First-principles data

Compound & Symmetry & Method & Bulk modulus K [GPa] & experimental value \\
\hline
ZnPo & F$\bar{4}$3m, No. 216 & LDA & 46 & - \\
Rh3CdB & Pm-3m & r2SCAN & 203 & - \\
Sc-Mg-Co compound Sc$_{6}$MgCo$_{2}$ & Immm, No. 71 & r2SCAN & 66 & - \\
TiGeSe3 & P-1 & r2SCAN+rVV10 & 36 & - \\
LiV3Cu3 & Cmmm & r2SCAN & 117 & - \\
yttrium copper titanium oxide YCu$_{3}$Ti$_{4}$O$_{12}$ & Im$\bar{3}$, No. 204 & r2SCAN+U & 227 & - \\
Sr-Mg-Al compound SrMg$_{2}$Al$_{2}$ & I4/mmm, No. 139 & r2SCAN & 42 & - \\
La-Sc-Zn-Al compound LaScZnAl & F$\bar{4}$3m, No. 216 & r2SCAN & 62 & - \\
CdAu$_{2}$GeTe$_{4}$ & I$\bar{4}$, No. 82 & SevenNet-l3i5 (machine-learned potential) & 44 & - \\
Ca-Sc-Hf-Bi compound Ca$_{2}$ScHfBi$_{4}$ & P2/m, No. 10 & r2SCAN+rVV10 & 52 & - \\
zirconium germanide Zr$_{3}$Ge$_{2}$ & P4/mbm, No. 127 & r2SCAN & 131 & - \\
hafnium tantalum nitride HfTaN$_{3}$ & Pnma, No. 62 & r2SCAN & 293 & - \\
La-Mg-Ag compound La$_{8}$MgAg$_{2}$ & C2/m, No. 12 & r2SCAN & 34 & - \\
V-W compound V$_{3}$W & R$\bar{3}$m, No. 166 & PBEsol & 228 & - \\
cerium iridium silicide Ce$_{2}$Ir$_{3}$Si$_{5}$ & Ibam, No. 72 & r2SCAN & 159 & - \\
IrCr2SbO8 & Cmmm & MACE-MPA-0 (machine-learned potential) & 198 & - \\
LaPd6Sn & Fm-3m & r2SCAN & 140 & - \\
indium selenide In$_{2}$Se$_{3}$ & R$\bar{3}$c, No. 167 & r2SCAN+rVV10 & 69 & In2Se3 (beta' (monoclinic, layered), C2/m): bulk modulus 41.7 GPa (powder, synchrotron XRD in diamond anvil cell) \\
TiZnAs$_{2}$O$_{6}$ & Cm, No. 8 & r2SCAN & 72 & - \\
gold tin antimonide Au$_{3}$Sn$_{2}$Sb$_{2}$ & C2/m, No. 12 & r2SCAN+rVV10 & 81 & - \\
LaSbO2Se & Cmcm & r2SCAN & 86 & - \\
La-In-Ga compound La$_{3}$In$_{4}$Ga$_{2}$ & C2/m, No. 12 & r2SCAN & 58 & - \\
Sr-Mg-In compound Sr$_{2}$MgIn$_{2}$ & P4/mbm, No. 127 & PET-OMat-S (machine-learned potential) & 26 & - \\
calcium gallium tin germanide Ca$_{2}$Ga$_{4}$SnGe & Cmmm, No. 65 & PET-OMAD-S (machine-learned potential) & 51 & - \\